Simulation summary

DFT (PBEsol) gives NiAs-type nickel(II) telluride in P6_3/mmc an in-plane ρλ product of 9.522 10⁻¹⁶ Ω m², a ρ × λ parallel to the c axis of 6.085 10⁻¹⁶ Ω m², a Poisson's ratio from the Hill-averaged bulk and shear moduli of 0.355, an aggregate compressional wave velocity VP of 4.405 km s⁻¹, a polycrystalline transverse sound velocity of 2.090 km s⁻¹ and a Debye characteristic temperature from elastic data of 268.7 K.
DFT (r2SCAN) gives monocalcium aluminate in Cmcm a shear modulus μ of 122 GPa and an elastic modulus of 304 GPa.
When unstrained PtGa2 (Fm-3m) is measured, the resistivity is 19.05 μΩ cm (single crystal, 293 K, four-probe). DFT (r2SCAN) predicts that fluorite-type PtGa2 (on the lattice of AuGa2) has a resistivity ρ at 300 K of 14.2 μΩ cm.
DFT (r2SCAN) gives magnesium aluminum boride (Mg2AlB6) in P6/mmm an Allen–Dynes logarithmic average frequency of 63.7 meV, a clean-limit London penetration depth (r2SCAN) of 37 nm, a r2SCAN superconducting coherence length in the clean limit of 477 nm, a superconducting gap variation over the Fermi surface (r2SCAN) of 419 % and a λ⟨ω²⟩ (r2SCAN) of 2270 meV².
r2SCAN gives Na-doped SnS (10^20.2 cm⁻³) grown at 600 °C with an anion share of 0.7 a log10 of the free hole concentration p in cm⁻³ of 20.28, an acceptor level EA of 0.00141 eV, a log₁₀ of the solubility C_sol in cm⁻³ of 20.63 and a chemical potential excess over saturation of -0.199 eV.
r2SCAN+rVV10 predicts that the (0001) surface plane of chloromagnesite (magnesium dichloride) has an E_surf of 0.10 J/m^2.
DFT (LDA) gives the (001) surface plane of orthorhombic silver(I) sulfate (12.3 Å film) (remark: doubtful: it includes the strain energy of another functional's geometry) an E_surf of 0.66 J/m^2.
SevenNet-l3i5 (machine-learned potential) predicts that GaBP2 in P-4m2 has a cell volume per atom of 15.1 Å^3/atom.
DFT (r2SCAN) gives TaRhCo2 intermetallic in P4/mmm a lowest optical-branch frequency at the BZ center (negative for an imaginary mode) of 138.8 cm-1.
In the lab, Ba(CN)2 (phase not stated) shows a formation enthalpy of -48 kcal/mol (298 K). DFT (r2SCAN) gives Ba(CN)2 in P4_2/nmc a formation energy per atom of -0.41 eV/atom.
DFT (r2SCAN) predicts that silver orthovanadate in R3c has a magnetization M of 0.00 μB/atom.
DFT (r2SCAN) predicts that scandium manganese nickel antimonide (ScMnNiSb2) in I2_12_12_1 has a magnetization M of 0.83 μB/atom.